Simulation summary

We ran r2SCAN on Na2Mg2RuH8 in Pbam and found that its static εr is 10.2.
We ran r2SCAN on uranium dinitride (UN2) in Fm-3m, #225 and found that its static εr is 65.5.
We ran r2SCAN and r2SCAN+rVV10 on C6H6Li2O6 in C2/m, #12 and found that its static εr is 5.9.
When M'-YTaO4 in P2/c (-2% biaxial strain in the (100) plane) is calculated with PBEsol, the static εr is 16.1.
We ran r2SCAN and r2SCAN+rVV10 on C12H16AgBF4N4O2 in P-4, #81 and found that its static εr is 3.9.
When Li2CuSb in F-43m, #216 is calculated with r2SCAN, the static εr is 22.1.
When BeP2 in P21/c is calculated with r2SCAN, the static εr is 8.8.
When Cs3Rb3H3BrCl2 in Cm, #8 is calculated with PBEsol, the static εr is 7.3.
We ran r2SCAN on NaHfZrN3 in C2/m, #12 and found that its static εr is 34.7.
When BeTlAlSe4 in I-4, #82 is calculated with r2SCAN (remark: doubtful), the static εr is 11.9.
When CaCu3Ga2Sb2O12 in Pn-3, #201 is calculated with r2SCAN and HSE06, the static εr is 14.6.
We ran r2SCAN on YInGa2N4 in I-4 and found that its static εr is 11.8.
We ran r2SCAN on AcLu3O6 in Cm, #8 and found that its static εr is 19.9.
We ran PBE0 on calcia (CaO) and found that its static εr is 13.9. Experiment gives CaO (Fm-3m) a static permittivity of 11.1 (infrared dielectric response).
We ran r2SCAN and HSE06 on ErCu3O2(SeO3)2Cl francisite and found that its static εr is 20.2.
We ran r2SCAN on RbNaMgO2 in C2/c, #15 (at 10 GPa) and found that its static εr is 8.1.